{"compound": "K2Mn3V2O8(OH)2", "space_group": "C2/m", "method": "r2SCAN+U", "volume [Å^3/atom]": 12.7, "measured": "volume = 12.83 Å³/atom (293 K, diffraction)"}